Simulation summary

At the optPBE-vdW level, trigonal GeSb4Se7 in P-3m1, #164 shows a second-order elastic constant C33 of 32.51 GPa, a second-order elastic constant C44 of 17.91 GPa and a Poisson's ratio (Voigt–Reuss–Hill average) of 0.232.
At the SG4 level, tetragonal Ca-Ag-Zn compound CaAg2Zn2 in I4/mmm, #139 shows a second-order elastic constant C33 of 102.6 GPa, a second-order elastic constant C44 of 29.01 GPa, a Poisson's ratio (Voigt–Reuss–Hill average) of 0.370, a vL (polycrystal) of 3.742 km/s, a polycrystalline transverse sound velocity of 1.700 km/s and a ΘD (elastic) of 211.9 K.
At the DFT-PBEsol level, rock-salt BaS in Fm-3m shows a second-order elastic constant C33 of 104 GPa, a second-order elastic constant C44 of 18.2 GPa and a second-order elastic constant C66 of 18.2 GPa.
At the OFR2 level, galena (PbS) in Fm-3m shows a second-order elastic constant C33 of 150 GPa, a second-order elastic constant C44 of 19.7 GPa and a second-order elastic constant C66 of 19.7 GPa. In experiments on it, the C44 is 23 GPa (300 K).
According to DFT-PBEsol, hexagonal magnesium copper phosphide MgCuP in P-62m, #189 has a second-order elastic constant C33 of 197.9 GPa, a second-order elastic constant C44 of 41.03 GPa, a Poisson's ratio (Voigt–Reuss–Hill average) of 0.282, a vL (polycrystal) of 6.195 km/s, a polycrystalline transverse sound velocity of 3.416 km/s and a ΘD (elastic) of 466.2 K.
According to DFT (r2SCAN), rock-salt PbTe in Fm-3m has a second-order elastic constant C33 of 114 GPa, a second-order elastic constant C44 of 15.4 GPa and a second-order elastic constant C66 of 15.4 GPa. Experimentally, it has a C44 of 13.22 GPa (altaite, 298 K).
At the DFT (r2SCAN) level, tetragonal V-Cr-Ru compound V2CrRu9 in P4/mmm, #123 shows a second-order elastic constant C33 of 441.5 GPa, a second-order elastic constant C44 of 207.5 GPa, a Poisson's ratio (Voigt–Reuss–Hill average) of 0.279, a vL (polycrystal) of 6.835 km/s, a polycrystalline transverse sound velocity of 3.783 km/s and a ΘD (elastic) of 529.1 K.
According to rVV10, tetragonal ZrSiS (zirconium silicon sulfide) in P4/nmm, #129 has a second-order elastic constant C33 of 178 GPa, a second-order elastic constant C44 of 82.8 GPa and a second-order elastic constant C66 of 117 GPa.